DFT results

Task: estimate the r²SCAN result for CoMoIrRh in No. 47.
Answer: density of states within about 0.2 eV of the Fermi level 0.958 states/eV per atom, mean Fermi velocity 3.262 10⁵ m/s, shear modulus (Hill average) 166.9 GPa, Young's modulus (Hill average) 424.5 GPa, Poisson's ratio (Hill average) 0.272 and longitudinal speed of sound in a polycrystal 6.166 km/s

Q: What does HSE give for Ca2MgSi2O7 in P-421m?
A: The calculated band gap is 6.28 eV.
As measured, Ca2MgSi2O7 (P-421m) has an optical gap of 7.0 eV (roughly, between 10 K and room temperature, from the excitation spectra of Eu²⁺).

Task: estimate the r²SCAN result for AuScS2 in No. 166 (remark: without LO-TO splitting).
Answer: highest zone-center phonon frequency 416 cm⁻¹

Task: estimate the r²SCAN result for NiPd2Te4 in No. 12.
Answer: net magnetic moment 0.00 μB per atom

Task: estimate the r2SCAN+rVV10 with HSE06 band edges result for interstitial H in PtOF2 in Pca21 (in equilibrium with the phases into which the crystal would decompose) (remark: further charges may be stable).
Answer: formation energy with Fermi level at valence band top (charge +1) -1.27 eV

Q: What does r2SCAN+rVV10 with HSE06 band edges give for NaF(100)/RbNdO2(0001) (remark: 4f levels left out)?
A: The valence offset (film less substrate) is -5.77 eV and the conduction offset (film less substrate) is -1.72 eV.

Task: estimate the HSE result for C3H4BrCdN3S in No. 14.
Answer: calculated band gap 4.50 eV

Task: estimate the r²SCAN result for Ni2Rh2GeSi in P4mm.
Answer: states at the Fermi level per eV per atom of its element (Ni 3d) 0.84, states at the Fermi level per eV per atom of its element (Rh 4d) 0.88, states at the Fermi level per eV per atom of its element (Ge 4s) 0.072, states at the Fermi level per eV per atom of its element (Ge 4p) 0.23 and states at the Fermi level per eV per atom of its element (Si 3p) 0.21

Q: What does r²SCAN give for Mo3Cr2MnB4 in Amm2?
A: The electrons per atom (filled shells, B 2p) is 2.5 and the band centre from the Fermi level (filled shells, B 2p) is -4.62 eV.

Task: estimate the r²SCAN result for AgRhF6 in P-1.
Answer: mean Bader basin volume (Ag) 15.6 Å³, mean Bader basin volume (Rh) 10.2 Å³ and mean Bader basin volume (F) 13.6 Å³

Task: estimate the HSE06+D3 result for Zr3SeS5 in R3 (-1% biaxial strain in the (0001) plane).
Answer: calculated smallest direct gap 2.068 eV, energy relative to the unstrained cell 2.455 meV/atom and mean in-plane stress, positive in tension -1.603 GPa

Q: What does PET-MAD-S 1.6 (machine-learned potential) give for BaHgGe in No. 194?
A: The volume is 30.4 Å³ per atom.

Task: estimate the r²SCAN result for La3CuO2S3 in Pnma.
Answer: mean Bader charge (La) 2.00 e, mean Bader charge (Cu) 0.45 e, mean Bader charge (O) -1.34 e and mean Bader charge (S) -1.25 e

Task: estimate the r²SCAN result for K3NaV2O7 in No. 12.
Answer: calculated least direct gap 3.92 eV

Task: estimate the BLYP+U result for TiO2-II in No. 60 (biaxially strained by -1.5% in the (001) plane).
Answer: mean electronic relative permittivity 6.546 and long-wavelength refractive index (mean over directions) 2.558
In experiments on unstrained TiO2 (P42/mnm), the electronic permittivity is 6.34 (average over crystal directions). In experiments on unstrained TiO2 (phase not stated), the refractive index is 2.9 (at 488 nm, 298 K).

Task: estimate the HSE06+D3 result for SnF4 in No. 217 (remark: doubtful: two programs disagree under rVV10).
Answer: lattice constant a 5.171 Å

Q: What does r2SCAN+rVV10 give for Ca2P2S6 in No. 148?
A: The nearest neighbours (P–S) is 2.03 Å and the nearest neighbours (Ca–S) is 2.83 Å.

Q: What does r2SCAN+rVV10 give for Mg4HgI8 in No. 12?
A: The nearest neighbours (Mg–I) is 2.87 Å and the nearest neighbours (Hg–I) is 4.05 Å.

Task: estimate the r²SCAN result for PrCu2Si in Cmcm.
Answer: bulk modulus 98 GPa

Q: What does r²SCAN give for Ta5WMn4 in P4/mmm?
A: The plasma frequency is 4.38 eV, the rms Fermi velocity is 4.62 ×10⁵ m/s, the resistivity times mean free path is 13.6 ×10⁻¹⁶ Ω m², the lowest plasma frequency is 3.59 eV, the highest plasma frequency is 4.73 eV and the resistivity times mean free path along best axis is 11.3 ×10⁻¹⁶ Ω m².

Q: What does r2SCAN+rVV10 give for CeI2Br2 in C2/c?
A: The calculated least direct gap is 1.04 eV and the calculated band gap with spin-orbit coupling is 0.92 eV.

Task: estimate the r2SCAN+U+rVV10 result for TiOCl in Pmmn (at 300 K).
Answer: cubic forces at classical thermal displacements percent of harmonic 17, four phonon percent of heat carrying phonons scattering 19 and tunnelling percent of conductivity 2

Q: What does r2SCAN+rVV10 with HSE06 band edges give for ZnGeN2(010)/Ba3SiO5(110)?
A: The valence offset (film less substrate) is 1.14 eV and the conduction offset (film less substrate) is -0.539 eV.

Q: What does r2SCAN+rVV10 give for CaBi in No. 12?
A: The volume is 31.5 Å³ per atom.